Computed values

According to PET-OMAD-S (machine-learned potential), ordered Ba0.875Sr0.125O in P-6m2 has a modulus of rigidity (Hill average) of 29.11 GPa, a VRH Young's modulus of 76.99 GPa, a largest normal-mode wavenumber at the simulation cell's Brillouin-zone center of 424.2 cm^-1, a mixing energy relative to BaO and SrO in the P63/mmc structure of 11.94 meV per atom, a Poisson's ratio (Voigt–Reuss–Hill average) of 0.322 and a polycrystalline longitudinal elastic wave velocity v_l of 4.234 km/s.
Experiment gives V3Si (Pm-3n) a Young's modulus of 213 GPa (ultrasonic), a Poisson's ratio of 0.298, a longitudinal speed of sound of 7.116 km/s (ultrasonic), a transverse speed of sound of 3.819 km/s (ultrasonic) and a Debye temperature of 530 K. According to PBEsol, A15 V3Si in Pm-3n (remark: doubtful) has a modulus of rigidity (Hill average) of 50.64 GPa, a VRH Young's modulus of 140.4 GPa, a Poisson's ratio (Voigt–Reuss–Hill average) of 0.387, a polycrystalline longitudinal elastic wave velocity v_l of 6.801 km/s, a S-wave velocity of the polycrystalline material of 2.924 km/s and an elastic Debye temperature θ_D of 421.8 K.
According to SevenNet-l3i5 (machine-learned potential), NbMoSn4 in I4/mcm has a modulus of rigidity (Hill average) of 23.29 GPa, a VRH Young's modulus of 64.43 GPa, an elastic constant C11 of 116.9 GPa, an elastic constant C12 of 63.45 GPa, an elastic constant C13 of 79.22 GPa and an elastic constant C33 of 179.5 GPa.
According to PET-OMAD-S (machine-learned potential), MoZn3 in Pmm2 has a modulus of rigidity (Hill average) of 48.08 GPa, a VRH Young's modulus of 129.1 GPa, a Poisson's ratio (Voigt–Reuss–Hill average) of 0.342, a polycrystalline longitudinal elastic wave velocity v_l of 4.854 km/s, a S-wave velocity of the polycrystalline material of 2.377 km/s and an elastic Debye temperature θ_D of 327.9 K.
According to PET-OMat-S (machine-learned potential), MgCuInTe3 in Cm has a modulus of rigidity (Hill average) of 15.77 GPa, a VRH Young's modulus of 41.72 GPa, a Poisson's ratio (Voigt–Reuss–Hill average) of 0.323, a polycrystalline longitudinal elastic wave velocity v_l of 3.463 km/s, a S-wave velocity of the polycrystalline material of 1.772 km/s and an elastic Debye temperature θ_D of 185.7 K.
According to PBEsol, RbInS2 in R-3m has a modulus of rigidity (Hill average) of 23.81 GPa, a VRH Young's modulus of 61.30 GPa, an elastic constant C11 of 80.27 GPa, an elastic constant C12 of 36.74 GPa and an elastic constant C13 of 28.38 GPa.
At the PBEsol level, In3Al3As2Sb4 in P3m1 shows a modulus of rigidity (Hill average) of 25.03 GPa, a VRH Young's modulus of 64.68 GPa, an elastic constant C11 of 87.81 GPa, an elastic constant C12 of 38.70 GPa, an elastic constant C13 of 27.37 GPa and an elastic constant C33 of 104.6 GPa.
According to PET-OMAD-S (machine-learned potential), Zr2InAs in R3m has a modulus of rigidity (Hill average) of 43.18 GPa, a VRH Young's modulus of 112.6 GPa, an elastic constant C11 of 131.1 GPa, an elastic constant C12 of 65.25 GPa, an elastic constant C13 of 79.57 GPa and an elastic constant C33 of 155.7 GPa.